Formula	Space group	System	Functional	Result	experiment
Zn$_2$CoCl$_6$	C2/c	-	r²SCAN+U+rVV10	electron effective mass at 26° from [101] 39 m_e	-
SrMn$_2$F$_6$	C2/m	-	r²SCAN+U	volume per atom 15.8 Å^3/atom	-
BeNb3O6	Cmc21	-	r²SCAN	density 5.71 g/cm³; ΔE vs. competing phases 148 meV atom⁻¹; cohesive energy 6.59 eV atom⁻¹; Fermi-level density of states 0.19 per eV per atom	-
4H-stannic sulfide	-	+2% biaxial strain parallel to (0001)	LDA	calculated energy band gap 0.85 eV	unstrained SnS2 (4-layer polytype, P63mc): band gap = 2.22 eV (optical absorption)
BaCu$_4$Ga$_4$	I4/m	-	r²SCAN	occupation n_5p per Ba atom 6.0; DOS-weighted average of E − E$_F$ over occupied Ba 5p states -14.19 eV; occupation n_3d per Cu atom 9.7; DOS-weighted average of E − E$_F$ over occupied Cu 3d states -3.66 eV; occupation n_4s per Ga atom 1.2; DOS-weighted average of E − E$_F$ over occupied Ga 4s states -6.73 eV	-
K$_2$Zn$_4$Mn$_2$Si$_4$O$_{15}$	Imm2	-	r²SCAN+U	occupation n_3p per Si atom 0.9; band center ε_3p − E$_{VBM}$ of occupied Si states -5.55 eV; occupation n_2p per O atom 5.3; band center ε_2p − E$_{VBM}$ of occupied O states -4.15 eV	-
Ba$_5$Re$_3$O$_{15}$Cl	P6$_3$cm	-	r²SCAN	E$_{form}$ -2.59 eV atom⁻¹	-
Ag2SnSe2S	Cmc21	interstitial H, in the growth that favours it most	r²SCAN+rVV10 with HSE06 band edges	formation energy ΔE$_f$ with the Fermi level at the center of the bandgap 1.08 eV	-